Calculated properties

formula  space group  theory  result  experiment
cubic CsCdBr3  -  DFT (PBEsol)  cell volume per atom 33.0 Å3/atom  volume 30.28 Å³/atom (diffraction)
Na2GeN2  C2/c  HSE06 hybrid DFT  theoretical direct band gap 3.00 eV  -
LaZn2Al2  I4/mmm  r2SCAN, from the Fermi surface  mean intraband plasma frequency 4.75 eV  -
LiN3  R-3m  r2SCAN meta-GGA  theoretical Eg^dir 4.549 eV  -